{"formula": "BiInPBr", "case": "2D slab, bilayer, 180° twist, Bi on top of Br", "xc": "PBE+D3(BJ)", "remark": "doubtful", "density of states N(E) averaged over approximately EF ± 0.2 eV [states/eV per atom]": 0.214}
{"formula": "TiAgAl2", "sg": "I-4m2", "xc": "GGA-PBE", "density of states N(E) averaged over approximately EF ± 0.2 eV [states/eV per atom]": 0.789, "Fermi velocity averaged over the Fermi surface [10⁵ m/s]": 3.724}
{"formula": "Na4H3I", "sg": "Pm-3m, cubic", "xc": "LDA", "formation energy [eV/atom]": -0.46}
{"formula": "Mg2Ba2LiSb3", "sg": "P63/mmc, hexagonal", "xc": "r2SCAN+rVV10", "mass density [g/cm3]": 4.52, "cohesive energy [eV/atom]": 3.29}
{"formula": "cubic InP", "sg": "F-43m, cubic", "xc": "HSE06@PBE", "theoretical lowest direct bandgap [eV]": 1.332, "expt.": "band gap 1.35 eV (sphalerite, at Γ)"}
{"formula": "ReB2", "sg": "R-3m, rhombohedral", "xc": "PET-OMat-S (machine-learned potential)", "volume per atom [A^3/atom]": 9.1, "expt.": "ReB2 (P63/mmc): volume 9.08 Å³/atom (diffraction)"}
{"formula": "GaInO3", "sg": "R3c, rhombohedral", "case": "without spin polarization", "xc": "r2SCAN+U", "formation energy [eV/atom]": -2.02}
{"formula": "olivine-type SnCa2S4", "xc": "r2SCANh", "theoretical min. direct gap [eV]": 3.51, "mass density [g/cm3]": 2.89, "expt.": "density 2.9256 g/cm³ (orthorhombic, calculated from X-ray cell)"}